crystal, symmetry, system, functional, remark, result, measured
Cu4AuGa2, #71, -, r2SCAN, -, "absorption cross section per particle volume (C_abs/V) for a small sphere immersed in water, 400 to 700 nm 19 μm²/μm³; absorption cross section per particle volume (C_abs/V) for a small sphere immersed in water, 700 to 1350 nm 2.7 μm²/μm³", -
ordered ZnTe0.5Se0.5, #160, -, r2SCAN, -, volume per atom 25.6 Å^3/atom, -
InMnVBr6, P312, -, PBEsol, -, wavenumber of the lowest-lying optical phonon at the Brillouin zone centre (negative if imaginary) 35.59 1/cm, -
Y2Si3O3N4, #113, -, r2SCAN, -, E_hull 26 meV/atom; cohesive energy (E_coh) 6.50 eV/atom; ρ_calc 4.30 g/cm^3, -
Ca2YMoO5N, #36, -, HSE06, -, calculated direct gap E_g^dir 4.26 eV; calculated band gap with SOC 4.12 eV, -
RuSi4P4, #1, -, r2SCAN, -, Fröhlich coupling constant α for electrons 0.163; binding energy of the electron polaron 7.1 meV; polaron effective mass m*_p (electron) 0.40 m0; hole polaron coupling constant (Froehlich alpha) 0.265; polaron binding energy E_p (holes) 12 meV; hole effective mass including the polaron correction 1.2 m0, -
Z phase (TaCrN), -, -, optB88-vdW, doubtful: it includes the strain energy of another functional's geometry, formation enthalpy -1.05 eV/atom, -
Sc2GeSe4, #227, -, r2SCAN, -, wavenumber of the lowest-lying optical phonon at the Brillouin zone centre (negative if imaginary) 71.64 1/cm, -
AsSe, Pmma, -, r2SCAN+rVV10, -, volume per atom 29.4 Å^3/atom, AsSe (P21/c): volume 26.63 Å³/atom (diffraction)
C8H9N3O, #2, -, HSE06, -, calculated band gap E_g 2.99 eV, -
Sr2Ag3InGe4, #115, -, r2SCAN, -, intraband plasma frequency 3.96 eV; rms band velocity at the Fermi level 7.06 ×10⁵ m/s; ρ_0 × λ 24.0 ×10⁻¹⁶ Ω m²; plasma frequency along the direction where it is lowest 1.99 eV; maximum Drude plasma frequency 4.64 eV; resistivity–mean free path product along the best axis 18.2 ×10⁻¹⁶ Ω m², -
K3MnCrO8, #160, -, r2SCAN, signs depend on the cell's orientation, electrooptic constant r33 -26.9 pm/V; electrooptic constant r13 6.02 pm/V; electrooptic constant r51 3.92 pm/V; electrooptic constant r22 -0.13 pm/V, -
NaBrF6, #12, -, r2SCAN+rVV10, -, in-plane electron effective mass 3.9 m0; electron effective mass m_n* (density of states) 9.4 m0; effective DOS N_c (T = 300 K) 7.2e+20 per cm³; energy separation between the two lowest conduction bands 0.20 eV; hole effective mass m_p* 6.1 m0; effective hole mass in the layer plane 6.2 m0, -
Cu2ZnSnTe2Se2, C2, -, HSE06+SOC, -, intrinsic Seebeck coefficient at 300 K -516 μV/K; intrinsic Seebeck coefficient at 600 K -260 μV/K; intrinsic Seebeck coefficient at 900 K -168 μV/K, -
ordered Hf0.5Ti0.5NiGe, #115, -, r2SCAN, -, ρ_calc 8.66 g/cm^3; formation energy with respect to competing phases 12 meV/atom; cohesive energy (E_coh) 5.45 eV/atom, -
CdZn3Te4, P-43m, "interstitial H, in the growth that favours it most", r2SCAN+rVV10 with HSE06 band edges, -, defect formation energy E^f for a mid-gap Fermi level 2.23 eV, -
Pb2SnZnSe4, #6, -, r2SCANh, -, calculated direct band gap 2.194 eV; median of the energy distribution of optical transitions 4.639 eV, -
"Cmcm TiSi2 (010) deposited on P-3m1 Ge2As2Te5 (0001), lattice match 2", -, -, r2SCAN+rVV10, -, minimum interfacial distance 2.69 angstrom; interface dipole -0.0385 eV, -
MnRuIr4, #47, -, r2SCAN, -, largest local spin moment inside an integration sphere 3.39 μB, -
K2PtU3O12, #166, -, HSE06, -, calculated band gap E_g 2.98 eV, -
ordered SiS0.5Te0.5Se, #8, -, rVV10, -, wavenumber of the lowest-lying optical phonon at the Brillouin zone centre (negative if imaginary) 53.39 1/cm, -
amorphous Ge38Sb25Se37, -, -, r2SCAN+rVV10, a learned potential made the glass, volumetric mass density 5.233 g/cm^3; E 34.133 GPa; average coordination number Z 3.100; mean bond distance 2.582 angstrom; formation energy -0.038 eV/atom, -
RbY2CuS4, #63, -, r2SCAN+rVV10, -, effective hole mass m_h* along the direction of smallest mass 0.46 m0; highest hole effective mass in any crystal direction 4.89 m0; energy separation between the VBM and the opposite-spin valence band edge 0.00 eV; energy separation between the highest and second-highest valence bands at the VBM k-point 0.13 eV, -
non-crystalline 29.9In2O3–35SiO2–16.1Ga2O3–19SnO2 (mol%), -, -, r2SCAN+rVV10, a learned potential made the glass, mean Born effective charge of gallium 2.92 e; mean Born effective charge of indium 3.27 e; mean Born effective charge of oxygen -1.95 e; mean Born effective charge of silicon 3.25 e; mean Born effective charge of tin 3.92 e, -